Calculated properties

1. K₂Pd(CO₃)₂ (space group C2/m): HSE06 calculated direct gap Eg^dir 2.77 eV, calculated band-gap energy (incl. SOC) 2.74 eV
2. sodium terbium tin chloride (NaTbSnCl₆) (space group P-31c): HSE06 (remark: 4f levels left out) calculated direct gap Eg^dir 4.38 eV, calculated band-gap energy (incl. SOC) 4.04 eV, calculated SOC-corrected minimum direct gap 4.16 eV
3. cesium calcium protactinium selenide (Cs₂CaPaSe₄) (space group P2/m): HSE06 calculated direct gap Eg^dir 2.09 eV
4. C₆H₈Cl₄N₄Pd (space group P2₁/c): HSE06 calculated direct gap Eg^dir 3.16 eV, calculated band-gap energy (incl. SOC) 3.02 eV
5. CsYCdSe3 (space group Cmcm): PBE calculated direct gap Eg^dir 2.09 eV [measured: optical gap = 2.54 eV (for light along the 11.1 Å axis, at an unstated temperature, by optical absorption, on a single crystal)]
6. ZnAl2Te3Se (space group P1): r2SCAN+rVV10 calculated direct gap Eg^dir 2.15 eV, calculated band-gap energy (incl. SOC) 1.86 eV
7. K3Tl3CoO8 (space group R-3m): HSE06 calculated direct gap Eg^dir 1.94 eV, calculated band-gap energy (incl. SOC) 1.76 eV
8. CsTiAt3 (space group P63/mmc): HSE06 calculated direct gap Eg^dir 2.33 eV, calculated band-gap energy (incl. SOC) 2.20 eV
9. rubidium praseodymium samarium selenide (Rb₃Pr₂SmSe₆) (space group C2/m): HSE06 (remark: 4f levels left out) calculated direct gap Eg^dir 3.05 eV
10. La4Ti3O12 (space group R-3): HSEsol calculated direct gap Eg^dir 4.60 eV, ρ 6.54 g/cm³, ΔE vs. competing phases 8 meV per atom [measured: band gap = 3.9 eV (powder, diffuse reflectance)]
11. lutetium carbide (Lu₄C₃) (space group I-43d): r2SCAN calculated direct gap Eg^dir 0.80 eV
12. Y₂InO₄Br (space group Cmcm): HSE06 calculated direct gap Eg^dir 4.75 eV, calculated band-gap energy (incl. SOC) 4.72 eV
13. lithium zinc vanadate (space group Imma): r2SCAN calculated direct gap Eg^dir 3.03 eV
14. potassium calcium plutonium bromide (KCaPuBr₆) (space group P-31c): HSE06 calculated direct gap Eg^dir 3.62 eV
15. beta-SrCN2 (space group R-3m): HSE06 calculated direct gap Eg^dir 5.37 eV, calculated band-gap energy (incl. SOC) 4.36 eV
16. Rb₂TaOF₅ (space group I4mm): HSE06 calculated direct gap Eg^dir 7.13 eV, calculated band-gap energy (incl. SOC) 7.08 eV, calculated SOC-corrected minimum direct gap 7.08 eV
17. CaRuO3 (space group Cmcm): HSE06 calculated direct gap Eg^dir 1.84 eV
18. potassium protactinium sulfide (K₂PaS₃) (space group C2/m): r2SCAN+rVV10 calculated direct gap Eg^dir 0.86 eV, calculated band-gap energy (incl. SOC) 0.67 eV
19. TlCrSnBr6 (space group P312): HSE06 calculated direct gap Eg^dir 1.92 eV, calculated band-gap energy (incl. SOC) 1.83 eV
20. erbium borate (space group R-3c): HSE06 (remark: 4f levels left out) calculated direct gap Eg^dir 7.33 eV
21. MgCd4Se5 (space group R3m): GW (G0W0@r2SCAN) calculated direct gap Eg^dir 2.04 eV, quasiparticle weight at the valence band maximum 0.77, quasi-particle pole strength at the conduction band bottom 0.81, calculated band-gap energy (incl. SOC) 1.93 eV, calculated SOC-corrected minimum direct gap 1.93 eV
22. Ba₂La₄CuPtO₁₀ (space group Cmmm): HSE06 calculated direct gap Eg^dir 3.35 eV
23. rubidium lithium chromium oxide (RbLiCrO₄) (space group P31c): HSE06 calculated direct gap Eg^dir 4.50 eV, calculated band-gap energy (incl. SOC) 4.42 eV
24. FrNpS2 (space group P63/mmc): r2SCAN+rVV10 calculated direct gap Eg^dir 0.57 eV